Simulation summary

cubic Na (space group Fm-3m) was studied in DFT-PBEsol, where its volume equals 36 Å³ per atom. Measurements on Na (Im-3m) find a volume of 39.49 Å³/atom (293 K, diffraction).

Within PET-OMat-S (machine-learned potential), hcp Y (space group P6<sub>3</sub>/mmc) (+0.5% biaxial strain in the (0001) plane) (remark: without LO-TO splitting) is found to have a highest zone-center phonon of 144 cm⁻¹.

Within HSE06@PBE, cubic antiperovskite K<sub>3</sub>IO is found to have a calculated band gap of 2.6 eV.

A-type La<sub>2</sub>O<sub>3</sub> (at 2.5 GPa) was studied in DFT-PBEsol (remark: without LO-TO splitting), where its highest zone-center phonon equals 447 cm⁻¹. Experiment gives La2O3 (P-3m1) at ambient pressure a highest zone-centre phonon of 408 cm⁻¹ (single crystal, Raman spectroscopy).

chalcopyrite BeCN<sub>2</sub> was studied in DFT-HSE06, where its magnetic moment equals 0.0 μB per atom.

SnF2 (space group C2/c) was studied in DFT-HSE06, where its calculated least direct gap equals 4.22 eV.

monoclinic Na<sub>2</sub>BeSi<sub>5</sub>O<sub>12</sub> (space group C2) was studied in DFT-r2SCAN, where its volume equals 13 Å³ per atom.

Within DFT-r2SCAN, ScRh3B (space group Pm-3m) is found to have a plasma energy in r2SCAN of 3.72 eV, a resistivity at 300 K of a square wire 8 nm wide in r2SCAN of 45.0 μΩ cm, a phonon-limited resistivity at 77 K by Ziman's formula in r2SCAN of 4.50 μΩ cm, a rise of the phonon-limited resistivity with temperature at 300 K in r2SCAN of 0.37 % per K, a Drude lifetime of the electrons at 300 K of 12.7 fs and a ratio of the highest to the lowest resistivity by direction in r2SCAN of 1.

Within optB86b-vdW, monoclinic Bi<sub>2</sub>AuO<sub>4</sub>I (space group C2/m) is found to have a density of 8.88 g/cm³ and an energy above competing phases of 119 meV/atom.

Within DFT-r2SCAN, tetragonal scandium indium nitride ScInN<sub>2</sub> (space group I-42d) is found to have a volume of 15 Å³ per atom.

La2HfTiO6 (space group P21/c) was studied in DFT-r2SCAN, where its largest atomic moment equals 1.09 μB, its magnetisation equals 0.00 T and its lead of parallel spins over the best other order equals -20 meV per magnetic atom.

the trigonal Mg<sub>4</sub>S<sub>3</sub>Te (11-20) surface (space group P3m1) (8.3 Å film) was studied in DFT-PBEsol, where its calculated smallest direct gap equals 2.491 eV.

orthorhombic intermetallic Sr<sub>3</sub>La<sub>2</sub>Sn<sub>3</sub> (space group Cmcm) was studied in DFT-r2SCAN, where its density equals 5.02 g/cm³, its cohesive energy equals 3.66 eV/atom and its states at Fermi level equals 0.08 per eV per atom.

alpha-quartz SiO2 (space group P3121) was studied in DFT-r2SCAN (remark: doubtful: it includes the strain energy of another functional's geometry), where its formation energy equals -3.1 eV per atom. As measured, it has a formation enthalpy of -3.034 eV/atom (quartz, 298 K).

Within DFT-r2SCAN, cubic rubidium lithium aluminum fluoride Rb<sub>2</sub>LiAlF<sub>6</sub> (space group Fm-3m) is found to have a density of 4.02 g/cm³, an energy above competing phases of 20 meV/atom and a cohesive energy of 4.64 eV/atom.

cubic intermetallic SnIn<sub>2</sub> (space group Fm-3m) was studied in DFT-PBEsol (remark: without LO-TO splitting), where its highest zone-center phonon equals 106 cm⁻¹.

Within HSE06, of the electrons alone, at long wavelengths, cubic sodium indium aluminum fluoride NaIn<sub>2</sub>AlF<sub>6</sub> (space group Fm-3m) is found to have a birefringence of 0.000 and a refractive index of 1.740.

Within DFT-PBE, α-Ga<sub>2</sub>O<sub>3</sub> (space group R-3c) is found to have a density of 6.19 g/cm³, an energy above competing phases of 30 meV/atom and a cohesive energy of 4.72 eV/atom. When it is measured, the density is 6.4666 g/cm³ (α, corundum). When Ga2O3 (C2/m) is measured, the cohesive energy is 4.94 eV per atom (heats of formation).

hexagonal ytterbium palladium arsenide YbPdAs (space group P6<sub>3</sub>/mmc) was studied in DFT-r2SCAN, where its density equals 9.65 g/cm³, its cohesive energy equals 4.15 eV/atom and its states at Fermi level equals 1.482 per eV per atom.

Within DFT-r2SCAN, tetragonal intermetallic PaGa<sub>2</sub> (space group I4<sub>1</sub>/amd) (remark: the magnetic order is undecided) is found to have a largest atomic moment of 0.88 μB, a magnetisation of 0.00 T, a size of the spin polarisation at Fermi level of 0.0 % and a lead of parallel spins over the best other order of -1 meV per magnetic atom.

Within DFT-r2SCAN, orthorhombic intermetallic Sr<sub>5</sub>PtCdTl (space group Fmmm) is found to have a density of 5.51 g/cm³ and a cohesive energy of 2.72 eV/atom.

hexagonal intermetallic Ba<sub>3</sub>NiCu<sub>2</sub> (space group P6<sub>3</sub>/mmc) was studied in DFT-r2SCAN, where its density equals 5.62 g/cm³, its cohesive energy equals 3.05 eV/atom and its states at Fermi level equals 0.622 per eV per atom.

Within r2SCAN+rVV10, tetragonal cobalt iron molybdenum oxide CoFeMoO<sub>6</sub> (space group P-42<sub>1</sub>m) is found to have a largest altermagnetic splitting of 0.43 eV, a mean altermagnetic splitting of 0.084 eV and a lead of the best altermagnetic order over the best other of -0.3 meV per magnetic atom.

Within DFT-r2SCAN, rhombohedral sodium gold telluride NaAu<sub>3</sub>Te<sub>2</sub> (space group R-3m) (remark: without LO-TO splitting) is found to have a highest zone-center phonon of 207 cm⁻¹.